Simulation summary

## Ga2MoO6 (P42/mnm, #136)
phonons at Γ and the response to a field (r2SCAN) results
zero-frequency dielectric constant ε(0) given to AMSET: 48.5
effective polar phonon energy: 65 meV

## CuGa3Hf2 (R-3m, #166)
DFT (r2SCAN) results
Vzz(Hf): -4.24 ×10²¹ V/m²
Hf quadrupolar asymmetry parameter ηQ: 0.00
magnitude of CQ(Hf): 346 MHz
frequency of the uppermost Hf NQR line: 74.0 MHz
Vzz(Cu): 2.06 ×10²¹ V/m²
Cu quadrupolar asymmetry parameter ηQ: 0.00

## C2NbTa (P-3m1, #164), B_C defect (next to 4 Nb and 1 Ta), substitution level 1/16
rev-vdW-DF2 results
remark: doubtful: it includes the strain energy of another functional's geometry
substitution energy: 0.5 eV

## FO4SeTl3 (P-43m, #215)
r2SCAN shifted to the HSE06 gap results
E_onset (direct absorption, α = 10/μm): 4.25 eV
optical absorption coefficient for vertical transitions at a wavelength of 589 nm: 0.00 per μm
ideal solar cell efficiency η (thickness L = 0.5 μm, direct absorption): 0.0 %

## AgLa2OP2 (C2/m, #12), N_O defect
DD-RSH-CAM results
(0/−1) charge transition level above the VBM: 0.01 eV
(0/−1) charge transition level below the CBM: 0.50 eV

## L10 PtV
DFT (r2SCAN) results
lattice parameter a: 2.685 angstrom
c-axis length: 3.884 angstrom
calculated density: 14.59 g/cm^3
average nearest-neighbor distance ⟨dNN⟩: 2.685 angstrom
avg. distance from V to its 12 NNs: 2.705 angstrom
lab value: a = 2.694, c = 3.88 Å (diffraction)

## FMnO4Tc (C2/m, #12)
r2SCAN+U results
Vzz(Mn): 3.01 ×10²¹ V/m²
Mn quadrupolar asymmetry parameter ηQ: 0.82
magnitude of CQ(Mn): 24.0 MHz
frequency of the uppermost Mn NQR line: 6.54 MHz
Vzz(Tc): -0.76 ×10²¹ V/m²
Tc quadrupolar asymmetry parameter ηQ: 0.82

## high-temperature monoclinic bismuth phosphate, T/K = 600
DFT (r2SCAN) results
frequency below which phonons contribute 50% of κL: 52 cm^-1
frequency below which phonons contribute 90% of κL: 479 cm^-1

## GaSe3Te4Y8 (R-3m, #166)
r2SCAN+rVV10 results
theoretical electronic band gap Eg with SOC included: 0.00 eV

## AlCo2Nd2 (Immm, #71)
DFT (r2SCAN) results
remark: 4f moments left out
net magnetic moment μ: 0.5 Bohr magnetons per atom

## URuB4 (Cmmm)
DFT (PBEsol) results
formation energy: -0.5 eV/atom

## BaMgO2 (P3121, #152), gap: HSE06
the Bethe-Salpeter equation (on r2SCAN's bands, from HSE06's gap) results
excitation energy of the lowest bright exciton (using the HSE06 band gap): 4.26 eV

## CoRhSi2Y (I-4m2, #119)
DFT (r2SCAN) results
stiffness matrix element C11: 271 GPa
stiffness matrix element C12: 122 GPa
stiffness matrix element C13: 99.3 GPa
stiffness matrix element C33: 260 GPa
stiffness matrix element C44: 109 GPa
stiffness matrix element C66: 128 GPa

## BaGeSe4Sr (P21/m, #11)
hybrid DFT (HSE06) results
theoretical band gap: 2.5 eV

## As2NiZr (P4/nmm, #129)
DFT (r2SCAN) results
V/N: 16 Å3/atom

## GeLa2Pt7Rh (Amm2, #38)
DFT (r2SCAN) results
ε2^inter(0.5 eV): 75
ε2^inter(0.75 eV): 52
ε2^inter(1 eV): 43
ε2^inter(1.25 eV): 43
ε2^inter(1.5 eV): 35
ε2^inter(2 eV): 23